First-principles data

1. Cr3Ni12Ga in P4/mmm, tetragonal: r²SCAN distance to the convex hull 16 meV atom⁻¹, cohesive energy of the solid 4.38 eV atom⁻¹, electronic DOS g(EF) 0.99 per eV per atom, Sommerfeld constant without mass enhancement 37.3 mJ/(mol K²), theoretical density 8.79 g/cc
2. Pt4Ni5 in I4/mmm: PBEsol+DMFT electronic heat capacity coefficient 73.836 mJ/(mol K²)
3. NbVCr in Imma: r²SCAN distance to the convex hull 23 meV atom⁻¹, cohesive energy of the solid 4.87 eV atom⁻¹, electronic DOS g(EF) 0.45 per eV per atom, Sommerfeld constant without mass enhancement 3.15 mJ/(mol K²), theoretical density 7.51 g/cc
4. Re3B in Cmcm, orthorhombic: r²SCAN distance to the convex hull 0.0 meV atom⁻¹, cohesive energy of the solid 7.43 eV atom⁻¹, electronic DOS g(EF) 0.54 per eV per atom, Sommerfeld constant without mass enhancement 5.12 mJ/(mol K²), theoretical density 19.2 g/cc, SOC-corrected formation energy -0.193 eV atom⁻¹ [experiment: Sommerfeld coefficient = 9.6 mJ/(mol K²) (from the heat capacity, on a polycrystal), density = 19.36 g/cm³ (orthorhombic, theoretical density)]
5. Np2Pu3NbN6 in C2/m, monoclinic: r²SCAN distance to the convex hull 10 meV atom⁻¹, cohesive energy of the solid 6.02 eV atom⁻¹, electronic DOS g(EF) 0.44 per eV per atom, Sommerfeld constant without mass enhancement 12.4 mJ/(mol K²), theoretical density 13.48 g/cc, SOC-corrected formation energy -1.562 eV atom⁻¹
6. PdNiGe2 in P21/m, monoclinic: PBEsol+DMFT electronic heat capacity coefficient 3.728 mJ/(mol K²)
7. Sc2PdCu2 in I4/mmm, tetragonal: PBEsol+DMFT electronic heat capacity coefficient 5.845 mJ/(mol K²)
8. orthorhombic Ti3Sn: r²SCAN heat capacity per unit mass at 300 K 0.370 kJ/(kg K), Cel 2.4 J/(mol K)